First-principles data

1. O₅SrTiV in C2/c: r²SCAN+U volume 13.0 Å³/atom
2. MoO₇Te₂ in P2₁/c: r²SCAN volume 15.0 Å³/atom; vs expt.: volume 14.65 Å³/atom (diffraction)
3. CuNbTi in P4/nmm: optPBE-vdW volume 15.8 Å³/atom
4. GaPd₆ in R3̄m: r²SCAN volume 14.9 Å³/atom
5. ordered Sc₀.₂₅Ga₀.₂₅Al₀.₅N in Cmmm: r²SCAN volume 9.4 Å³/atom
6. Sc4SbAsSe2 in P2/m: r²SCAN volume 21.7 Å³/atom
7. AlAu₃Y₄ in Pmm2: r²SCAN volume 24.1 Å³/atom
8. ordered Ga₀.₄Al₀.₆As in Cm, [100] axis strained uniaxially by -2.4%: GGA-PBEsol volume 22.5 Å³/atom
9. LaSi₂Zn₃ in C2/m: r²SCAN volume 18.4 Å³/atom
10. Al₃CrO₈Zn₂ in R3̄m: rigid-ion Morse (force field) volume 9.6 Å³/atom
11. ordered Sc₀.₆Al₀.₄N in R3̄m, (0001) plane strained biaxially by +1%: HSE volume 10.2 Å³/atom
12. GaSnY in P6/mmm: AM05 volume 22.9 Å³/atom
13. Au₃Cu in Pmmn: SevenNet-l3i5 (machine-learned potential) volume 16.8 Å³/atom; vs expt.: Au3Cu (Pm-3m): volume 15.58 Å³/atom (diffraction)
14. BiNa₂SeTe₃Y in Pm: GGA-PBEsol volume 30.0 Å³/atom
15. Ce₃Cs₄PuSe₈ in R3̄m: r²SCAN+rVV10 volume 34.6 Å³/atom
16. Hf₂MoPd in Fm3̄m: r²SCAN volume 17.8 Å³/atom
17. Ag₃RbTe₂ in P3̄m1, (0001) plane strained biaxially by +1.6%: GGA-PBEsol volume 34.5 Å³/atom; vs expt.: unstrained Ag3RbTe2 (C2/m): volume 28.47 Å³/atom (diffraction)
18. ordered AgIn₀.₅Ga₀.₅Se₂ in I4̄: r²SCAN volume 26.4 Å³/atom
19. BaCrF₆ in R3̄m, 12 GPa: LDA volume 11.5 Å³/atom; vs expt.: BaCrF6 (R-3m) at ambient pressure: volume 13.83 Å³/atom (diffraction)
20. CO₆SnZn₂ in P1: r²SCAN+rVV10 volume 10.6 Å³/atom
21. K7NbP4 in Pmn21: r²SCAN+rVV10 volume 29.7 Å³/atom
22. FeMo₅Nb₆ in Immm: r²SCAN volume 16.4 Å³/atom
23. Al₄Co₅Cr in P4/mmm: r²SCAN volume 11.4 Å³/atom
24. CuO₅PuSr in C2/c: r²SCAN+U volume 15.0 Å³/atom
25. InLaY₂ in P4/mmm: PET-MAD-S 1.6 (machine-learned potential) volume 31.3 Å³/atom
26. Al₂O₃S₃Si₂ in P1: r²SCAN volume 14.4 Å³/atom
27. Ag₂GaSbSe₄ in Fmm2: SevenNet-l3i5 (machine-learned potential) volume 28.5 Å³/atom
28. Ga₂In₂La in I4/mmm: r²SCAN volume 23.7 Å³/atom
29. Li₂O₁₅P₂U₃ in I4₁/amd: r²SCAN volume 14.7 Å³/atom; vs expt.: volume 14.39 Å³/atom (diffraction)
30. Cl₅CoFSn in P1: HSEsol volume 20.9 Å³/atom
31. Mg2SiGeO6 in C2/m: WC volume 8.8 Å³/atom
32. Cl₃Si in R3̄: rev-vdW-DF2 volume 28.4 Å³/atom